Within r2SCAN meta-GGA, PbGaCa2N in P2_1/m, #11 is found to have a volume per atom of 21.9 A^3/atom.

Within r2SCAN+rVV10, Sc2SbS5 in C2, #5 is found to have a volume per atom of 23.1 A^3/atom.

VWTa2C4 in Amm2, #38 was studied in DFT (PBEsol), where its volume per atom equals 10.5 A^3/atom.

Ca2Si3O8 in C2/m, #12 was studied in DFT (PBEsol), where its volume per atom equals 10.4 A^3/atom.

In2PbK2O6 in C2/m, #12 was studied in r2SCAN meta-GGA, where its volume per atom equals 16.1 A^3/atom.

Mo8W2Ta in C2/m, #12 was studied in SevenNet-l3i5 (machine-learned potential), where its volume per atom equals 16.1 A^3/atom.

PtLa2BaO5 in P4/mbm, #127 was studied in r2SCAN meta-GGA, where its volume per atom equals 15.8 A^3/atom. Experiment gives it a volume of 15.73 Å³/atom (diffraction).

Within r2SCAN meta-GGA, AlMnZr in Imma, #74 is found to have a volume per atom of 17.4 A^3/atom.

GaIn4B2P7 in Imm2, #44 (+3% (010) biaxial strain) was studied in DFT (PBEsol), where its volume per atom equals 20.8 A^3/atom.

Au10Mg3Y4 in Cmce, #64 was studied in r2SCAN meta-GGA, where its volume per atom equals 20.2 A^3/atom.

Ga2SrBa3Sb2O12 in R3m, #160 was studied in r2SCAN meta-GGA, where its volume per atom equals 13.7 A^3/atom.

Within r2SCAN meta-GGA, AlMnAc3S7 in P6_3, #173 is found to have a volume per atom of 24.8 A^3/atom.

Within r2SCAN meta-GGA, Pt4PdW in Pmmm, #47 is found to have a volume per atom of 15.2 A^3/atom.

Within r2SCANh, CaCr2O7 (calcium bichromate) in P2_1, #4 is found to have a volume per atom of 18.9 A^3/atom.

LaPbRbBr6 in P-31c, #163 was studied in r2SCAN+rVV10, where its volume per atom equals 40.3 A^3/atom.

LaGeAl3 in I4mm, #107 was studied in r2SCAN meta-GGA, where its volume per atom equals 20.7 A^3/atom.

Within HSE06 hybrid DFT, AlB2-type ZrB2 in P6/mmm is found to have a volume per atom of 10.2 A^3/atom. When ZrB2 (P6/mmm) is measured, the volume is 10.18 Å³/atom (diffraction).

Within r2SCAN meta-GGA, InBr (indium monobromide) in Pm-3m, #221 is found to have a volume per atom of 31.3 A^3/atom. As measured, InBr (Cmcm) has a volume of 32.67 Å³/atom (diffraction).

Within r2SCAN meta-GGA, GaAu2AsSe4 in I-4, #82 is found to have a volume per atom of 26.0 A^3/atom.

Within r2SCAN meta-GGA, Fe8ScLuB2 in P6/mmm, #191 is found to have a volume per atom of 12.6 A^3/atom.

Ni6Ag3Cd2In13 in P-3m1 was studied in r2SCAN meta-GGA, where its volume per atom equals 19.6 A^3/atom.

Within WC, K2H2S in C2/c is found to have a volume per atom of 19.7 A^3/atom.

LaBaS2F in P4/nmm, #129 was studied in r2SCAN meta-GGA, where its volume per atom equals 26.1 A^3/atom.

Within r2SCAN meta-GGA, MgSr2 in P4/mmm, #123 is found to have a volume per atom of 43.5 A^3/atom.